At the r2SCAN+U level, Cs2VF5 (P4/mmm, no. 123) shows a theoretical density of 3.92 g/cm3 and a ΔE vs. competing phases of -27 meV/atom.
At the r2SCAN level, CoNiSn (P63/mmc) shows a mean atomic volume of 14 A^3/atom. In experiments on it, the volume is 12.76 Å³/atom (diffraction).
According to r2SCAN, HfSn3O8 (I-42m, no. 121) (at 7.5 GPa) has an electron effective mass m* of 0.27 m_e.
According to r2SCAN, Cs5BiO5 (P1, no. 1) (no spin) has a formation enthalpy of -1.3 eV atom⁻¹.
At the PBE level, a neutral Au vacancy (V(Au)) in PdAu2 (I4/mmm, no. 139) (27-atom cell) shows a mean outward displacement of first-shell atoms from the defect site of -0.039 Å and a maximum host-atom displacement Δr_max of 0.048 Å.
According to PBE, NiPdAl2 (Fm-3m, no. 225) has a net magnetization of 0.0 μB per atom.
According to HSE06, S3O8 (P1) has a calculated minimum direct energy gap of 6.23 eV.
At the r2SCAN+U+rVV10 level, Cs3V2Br9 (P63/mmc, no. 194) shows a mean atomic volume of 33 A^3/atom.
At the r2SCAN+rVV10 level, Ba2Cu2I (P-6m2, no. 187) shows a mean atomic volume of 32 A^3/atom.
At the r2SCAN+rVV10 level, TlCl3 (P63/m) shows a mean atomic volume of 26 A^3/atom.
According to r2SCAN, K2PtH6 (Fm-3m, no. 225) has a scattering efficiency S of the strongest band at Raman shifts from 1800 to 2800 cm⁻¹ of 292.9 10⁻⁹ per cm and steradian.
According to r2SCAN, NiPtAl4 (P4/mmm, no. 123) has a net magnetization of 0.0 μB per atom.